{"compound": "chalcopyrite BeSiAs2", "system": "p-type transport", "method": "r²SCAN+SOC", "Seebeck coefficient at 300 K (doping 1e+18 per cm³) [μV/K]": 447, "Seebeck coefficient at 300 K (doping 1e+19 per cm³) [μV/K]": 256, "Seebeck coefficient at 300 K (doping 1e+20 per cm³) [μV/K]": 110, "Seebeck coefficient at 300 K (doping 1e+21 per cm³) [μV/K]": 39}
{"compound": "RhPt5", "space_group": "Cmmm", "system": "(100) facet, 9.7 Å film", "method": "DFT (PBEsol)", "theoretical band gap [eV]": 0.0}
{"compound": "CaGe3S4", "space_group": "Cmcm", "method": "DFT (r2SCAN)", "nearest neighbours (Ge–S) [Å]": 2.44, "nearest neighbours (Ca–S) [Å]": 2.83}
{"compound": "LaSc2", "space_group": "P-3m1", "method": "DFT (r2SCAN)", "unscreened plasma energy of free electrons [eV]": 2.67, "least unscreened plasma energy over polarisations [eV]": 1.95, "lowest plasmon [eV]": 11.63, "plasmonic quality −ε1/ε2 at 633 nm": 0.50, "sunlight absorbed by an opaque piece [%]": 34, "daylight through a 10 nm film [%]": 23}
{"compound": "Sc2Cu2GeSiSb2", "space_group": "P-4m2", "method": "PET-OMat-S (machine-learned potential)", "formation energy [eV per atom]": -0.4}
{"compound": "cubic Pb (110)/orthorhombic FeAl3Si2 (001) interface, coincidence cell 4", "method": "r²SCAN+rVV10", "work of separation [J/m²]": 1.53, "shortest distance across [Å]": 2.79, "contact potential [eV]": -0.795}
{"compound": "interface of In0.125Ga0.875As0.625Sb0.375 with AlAs1−xSbx (x = 0.875) (substrate: InP(001))", "method": "HSE06+SOC", "electron barrier from the first layer into the second [eV]": 0.532, "hole barrier from the first layer into the second [eV]": 0.0486, "theoretical first layer's gap [eV]": 0.596, "theoretical second layer's gap [eV]": 1.18}
{"compound": "La2RuRh3Si4", "space_group": "P-4m2", "method": "DFT (r2SCAN)", "unscreened plasma energy of free electrons [eV]": 3.59, "least unscreened plasma energy over polarisations [eV]": 3.10, "sunlight absorbed by an opaque piece [%]": 47, "daylight through a 10 nm film [%]": 32, "mean interband ε2 from 800 to 2500 nm": 24}
{"compound": "VWP4", "space_group": "Cm", "method": "DFT (r2SCAN)", "mean Bader charge (V) [e]": 1.23, "mean Bader charge (W) [e]": 1.06, "mean Bader charge (P) [e]": -0.57}
{"compound": "InGa3PBi3", "space_group": "P3m1", "method": "r²SCAN+SOC", "volume [Å³ per atom]": 31}
{"compound": "Ag2HPO4", "space_group": "P3_112", "method": "DFT (r2SCAN)", "powder d [pm/V]": 0.92, "largest d with pump and harmonic polarised alike [pm/V]": 1.33, "Miller ratio [pm/V]": 0.059}
{"compound": "Y3Ni2Ge3", "space_group": "Cmcm", "method": "DFT (r2SCAN)", "phonon-limited resistivity at 300 K [μΩ cm]": 46}
{"compound": "TaV2S6", "space_group": "P2_1/m", "method": "r²SCAN+rVV10", "volume [Å³ per atom]": 19}
{"compound": "Ba2MgIr4Si4", "space_group": "Cmcm", "method": "DFT (r2SCAN)", "mean interband ε2 from 800 to 2500 nm": 20}
{"compound": "monoclinic ZrO2", "space_group": "P21/c", "system": "Cl on O's site next to Mg on Zr's site", "method": "hybrid DFT (HSE06)", "binding energy (positive if they attract) (Fermi level at mid-gap) [eV]": 1.66, "binding energy (positive if they attract) (Fermi level at the conduction band's bottom) [eV]": 1.22, "binding energy (positive if they attract) (between neutral defects) [eV]": 4.68}
{"compound": "Rb2SrBe2H8", "space_group": "R-3m", "method": "r²SCAN+rVV10", "electrons per atom (filled shells, Rb 4p)": 6.0, "band centre from the valence band top (filled shells, Rb 4p) [eV]": -9.60, "electrons per atom (filled shells, H 1s)": 1.2, "band centre from the valence band top (filled shells, H 1s) [eV]": -1.38}
{"compound": "face-centered cubic Pb", "method": "DFT (r2SCAN)", "volume [Å³ per atom]": 31, "experimental value": "volume 30.32 Å³/atom (diffraction)"}
{"compound": "AcCrO3", "space_group": "Pm-3m", "method": "r²SCAN+U", "theoretical least direct gap [eV]": 2.94, "theoretical band gap with spin-orbit coupling [eV]": 2.90}
{"compound": "Sr4RhTaO8", "space_group": "Cmmm", "system": "vacant Sr site, site 4j at 0 0.15 0.5", "method": "r²SCAN with HSE06 band edges", "remark": "further charges may be stable", "zero phonon line (electron capture at charge -1) [eV]": 2.60, "relaxation energy (electron capture at charge -1) [eV]": 0.69, "mean phonon energy (electron capture at charge -1) [meV]": 72, "lower bound on the Huang Rhys factor (electron capture at charge -1)": 9.6, "classical barrier to nonradiative capture (electron capture at charge -1) [eV]": 1.32, "emission peak if radiative (electron capture at charge -1) [eV]": 1.91}
{"compound": "TiTa6Mo5", "space_group": "Cmmm", "method": "DFT (r2SCAN)", "mean Bader charge (Ti) [e]": 1.05, "mean Bader charge (Ta) [e]": 0.40, "mean Bader charge (Mo) [e]": -0.68}
{"compound": "(NF4)(BF4)", "space_group": "Pbcm", "method": "r²SCAN+rVV10", "electrons per atom (filled shells, B 2p)": 0.8, "band centre from the valence band top (filled shells, B 2p) [eV]": -3.81, "electrons per atom (filled shells, N 2p)": 1.6, "band centre from the valence band top (filled shells, N 2p) [eV]": -11.60, "electrons per atom (filled shells, F 2p)": 5.2, "band centre from the valence band top (filled shells, F 2p) [eV]": -3.66}
{"compound": "orthorhombic RbClO4", "method": "DFT (r2SCAN)", "highest polar longitudinal frequency [cm-1]": 1194}
{"compound": "P4/mmm Ba2Nb5O9(001) on P63/mmc NiAs(10-10)", "method": "r²SCAN+rVV10", "work of separation [J/m²]": 1.30, "shortest distance across [Å]": 3.20, "contact potential [eV]": -3.36}
{"compound": "Sn2Ge9Si", "space_group": "P3m1", "system": "In on the Ge site (site 7 of 9), 1 in 36", "method": "DFT (r2SCAN)", "lattice constant a [Å]": 4.116, "lattice constant c [Å]": 20.21, "mean distance from the doped site to its 4 nearest neighbours [Å]": 2.579, "change in volume per atom [%]": 0.501}
{"compound": "SrLuAgS3", "space_group": "Cmcm", "method": "r²SCAN+D4", "electron effective mass [electron masses]": 0.64}
{"compound": "elpasolite-type (NH4)2NaAlF6", "system": "p-type transport", "method": "r²SCAN+SOC", "remark": "The holes are so heavy that they may hop rather than move in bands, which the calculation assumes", "Seebeck coefficient at 900 K (doping 1e+18 per cm³) [μV/K]": 908, "Seebeck coefficient at 900 K (doping 1e+19 per cm³) [μV/K]": 710, "Seebeck coefficient at 900 K (doping 1e+20 per cm³) [μV/K]": 511, "Seebeck coefficient at 900 K (doping 1e+21 per cm³) [μV/K]": 312}
{"compound": "RhAsSe", "space_group": "P2_13", "method": "DFT (PBEsol)", "remark": "without LO-TO splitting", "highest zone-center phonon [cm⁻¹]": 277}
{"compound": "FeRh2Se4", "space_group": "Cm", "method": "DFT (r2SCAN)", "magnetic moment [μB per atom]": 0.0}
{"compound": "ZrIr2In7", "space_group": "I4/mmm", "method": "DFT (r2SCAN)", "elastic constant (C11) [GPa]": 163, "elastic constant (C12) [GPa]": 62.9, "elastic constant (C13) [GPa]": 78.2, "elastic constant (C33) [GPa]": 158, "elastic constant (C44) [GPa]": 47.3, "elastic constant (C66) [GPa]": 40.4}
{"compound": "ε-Mg23Al30", "method": "DFT (r2SCAN)", "volume [Å³ per atom]": 19}
{"compound": "MgNi2PdN", "space_group": "P4/mmm", "method": "DFT (r2SCAN)", "interband ε2 (0.5 eV)": 24, "interband ε2 (0.75 eV)": 23, "interband ε2 (1 eV)": 23, "interband ε2 (1.25 eV)": 19, "interband ε2 (1.5 eV)": 26, "interband ε2 (2 eV)": 14}
{"compound": "Ti2Mo2C3", "space_group": "C2/m", "method": "DFT (r2SCAN)", "bulk modulus [GPa]": 232}